Values from experiment

[experimental] BaCo2As6H4O14 (Pnma, 108 atoms per cell, 293 K, diffraction): cell volume = 1501 Å³, or 13.90 Å³ per atom
[experimental] NiCr2O4 (nichromite, cubic, Fd-3m, 56 atoms per cell, powder X-ray diffraction): cell volume = 575.6 Å³, or 10.28 Å³ per atom
[experimental] Sr6Ga5N (trigonal, R-3c, hexagonal axes, 72 atoms per cell): cell volume = 2011 Å³, or 27.93 Å³ per atom
[experimental] LaNi5 (CaCu5 type, P6/mmm, Z = 1): cell volume = 86.86 Å³, or 14.48 Å³ per atom
[experimental] Al2Mo3C (P4132, 24 atoms per cell, single crystal, 300 K): cell volume = 323.4 Å³, or 13.47 Å³ per atom
[experimental] InSb (sphalerite, F-43m, 8 atoms per cell, 298 K): cell volume = 271.9 Å³, or 33.99 Å³ per atom
[experimental] USbTe (P4/nmm, Z = 2, diffraction): cell volume = 168.9 Å³, or 28.15 Å³ per atom
[experimental] CsH (rock salt, Fm-3m, 8 atoms per cell, X-ray diffraction): cell volume = 259.2 Å³, or 32.40 Å³ per atom
[experimental] Li2PNO2 (Cmc21, Z = 4, powder X-ray diffraction): cell volume = 229.5 Å³, or 9.56 Å³ per atom
[experimental] Sm2Ti2O7 (cubic pyrochlore, Fd-3m, Z = 8, 5 K, neutron powder diffraction): cell volume = 1068 Å³, or 12.14 Å³ per atom
[experimental] ErGeAu (P63mc, 6 atoms per cell, single crystal, 295 K, single-crystal X-ray diffraction): cell volume = 120.7 Å³, or 20.12 Å³ per atom
[experimental] YVO4 (I41/a, 24 atoms per cell, powder, X-ray diffraction): cell volume = 285.5 Å³, or 11.90 Å³ per atom